Compound, Space group, Case, Theory, Remark, Result, experiment
film of NiSi2 (111) [Fm-3m] on CaF2 (111) [Fm-3m], -, -, r2SCAN+rVV10, -, d_min (film–substrate) 2.24 Å; interface dipole potential 1.95 eV, -
Y2Ir12Si7, "P-3, #147", -, r2SCAN meta-GGA, -, enthalpy of formation -0.91 eV per atom, -
Cd2Ga3CrO8, R-3m, -, r2SCAN+U, -, effective mass of electrons 0.28 m₀, -
V2TaSn, "Cmcm, #63", "-2.25% equibiaxial strain in (001), other strain components zero", PET-OMat-S (machine-learned potential), -, lowest Γ-point phonon frequency excluding acoustic modes (imaginary reported as negative) 91.36 cm-1, -
CuCo2Al3, "I4/mmm, #139", "+2.25% shear, axes [100] and [001]", r2SCAN meta-GGA, -, calculated band-gap energy 0.00 eV, -
hexagonal sodium bismuthide, "P63/mmc, #194", free holes, r2SCAN + SOC, "The undoped crystal's own electrons and holes change the coefficient by 10 μV/K or more up to 10¹⁹ per cm³ at 300 K, up to 10²⁰ at 600 K and up to 10²⁰ at 900 K, and the second set's often at heavier doping and lower temperature too. Those values, of which some even have their sign reversed, hang on the gap, and on giving electrons and holes the same relaxation time. r2SCAN can close a real gap", peak τ-scaled power factor σS²/τ at room temperature 6.1 ×10¹⁰ W/(m K² s); peak τ-scaled power factor σS²/τ at 600 K 18 ×10¹⁰ W/(m K² s); peak τ-scaled power factor σS²/τ at 900 K 31 ×10¹⁰ W/(m K² s), -
tolovkite (IrSbS), "P213, #198", "(111) face, top layer 3 Sb, then S, from the bulk band edges", r2SCAN meta-GGA, -, E_vac − E_CBM 3.67 eV, -
D022 niobium trialuminide, "I4/mmm, #139", "neutral Al vacancy (VAl), Wyck. 2b, frac. coords. 0 0 0.5, Al-rich environment", r2SCAN meta-GGA, -, defect formation enthalpy ΔHf 2.48 eV, -
V3Cu, "Cmmm, #65", -, r2SCAN meta-GGA, -, "ħω_p,a 5.7 eV; b-axis plasma energy 5.5 eV; ωp (E ∥ c) 4.5 eV", -
MoZrTi2O8, P422, at 3 GPa, CHGNet 0.3.0 (machine-learned potential), -, volume 10.6 Å³/atom, -
CrMnRh6, "P-6m2, #187", -, r2SCAN meta-GGA, -, ⟨q_Bader⟩(Cr) 1.01 e; ⟨q_Bader⟩(Mn) 0.90 e; ⟨q_Bader⟩(Rh) -0.32 e, -
C10H6N4O4, Fmmm, at 0.5 GPa, r2SCAN+D3(BJ)-ATM, -, volume 9.3 Å³/atom, "C10H6N4O4 (Fmmm) at ambient pressure: volume 9.86 Å³/atom (293 K, diffraction)"